AgAsTeO₆ (space group P3̄1c, No. 163) | r2SCAN | ΔE_hull: 0.0 meV per atom | atomisation energy per atom: 3.77 eV atom⁻¹ | crystal density: 5.82 g/cm^3 | SOC-corrected formation energy: -0.980 eV atom⁻¹
Ti₂GaGe₃ (space group Amm2, No. 38) | PBEsol | softest optical mode frequency at q = 0 (negative if unstable): 104.5 cm^-1
Hf2Ta3Ir (space group P63/mmc) | r2SCAN | Ta–Ir nearest-neighbor distance: 2.69 Å | Hf–Ta nearest-neighbor distance: 3.09 Å
Fd-3m LuIr2(100) on Pm-3m HoMg(100) | r²SCAN+rVV10 | separation work: 4.36 J m-2 | shortest interatomic distance across the interface: 2.63 Å | CPD: 1.02 eV
RbCrSe₂ (space group R3m, No. 160), at 600 K | r2SCAN | median speed of heat-carrying phonons along the highest-κ direction: 1.6 km s⁻¹ | κ-weighted median phonon lifetime for transport along the most conductive direction: 3.4 ps
τ-Ni₂₃B₆, double counting: fixed, bands: pbesol, kelvin: 600 | PBEsol+DMFT at 600 K with a fixed double counting | magnetic-ion character at the poorer band edge in DMFT, set to 0 if gapless or if a wide band determines the gap: 0.00 %
Mg₂AgIn₂ (space group Amm2, No. 38) | r2SCAN | color coordinate L*: 93 | a*: -1 | CIELAB b*: -1 | C* (CIELAB color): 2
Na₂NpF₈ (space group I4/mmm, No. 139) | r2SCAN | ΔE_hull: 29 meV per atom | atomisation energy per atom: 4.38 eV atom⁻¹ | crystal density: 4.59 g/cm^3 | SOC-corrected formation energy: -3.173 eV atom⁻¹
C₁₀H₉N₃OS (space group P1̄, No. 2) | r²SCAN+rVV10 | rigidity modulus: 4.9 GPa | elastic modulus (E): 13.0 GPa | Poisson's ratio: 0.32 | crystal density: 1.50 g/cm^3 | bulk modulus −V(∂P/∂V): 10.4 GPa | universal elastic anisotropy (AU): 4.0
Sc₂MgHf₂ (space group P3̄m1, No. 164) | r2SCAN | (Vxx − Vyy)/Vzz at the Hf site: 0.00 | size of the Hf NMR quadrupolar coupling CQ: 1478 MHz | max. NQR freq. (Hf): 317 MHz
Ag₄TaNb₃O₁₂ (space group Im3̄m, No. 229) | SevenNet-l3i5 (machine-learned potential) (remark: doubtful: the cell and its end members may not have kept one structure) | alloy formation enthalpy from the Pm3̄m parent compounds AgTaO₃ and AgNbO₃: -0.162 meV per atom
Ti₆Pd₇Al₁₆ (space group Fm3̄m, No. 225) | r2SCAN | intensity reflection coefficient at 450 nm: 50 % | intensity reflection coefficient at 550 nm: 56 % | intensity reflection coefficient at 633 nm: 56 % | intensity reflection coefficient at 650 nm: 56 %
AgBiVO5 (space group P-1) | r2SCAN | principal component of the electric field gradient at the silver site: -6.40 ×10²¹ V/m² | (Vxx − Vyy)/Vzz at the Ag site: 0.22 | principal component of the electric field gradient at the bismuth site: -68.7 ×10²¹ V/m² | (Vxx − Vyy)/Vzz at the Bi site: 0.34 | size of the Bi NMR quadrupolar coupling CQ: 701 MHz | max. NQR freq. (Bi): 116 MHz
Ta₂WCu (space group P4/mmm, No. 123) | r2SCAN | calculated band gap: 0.00 eV
IrAu₃Zn₄ (space group P4/mmm, No. 123) | r2SCAN | K0: 153 GPa
In (space group Cmcm, No. 63) | HSE06 | atomic volume: 26.9 A^3/atom; vs measured: In (I4/mmm): volume 26.14 Å³/atom (diffraction)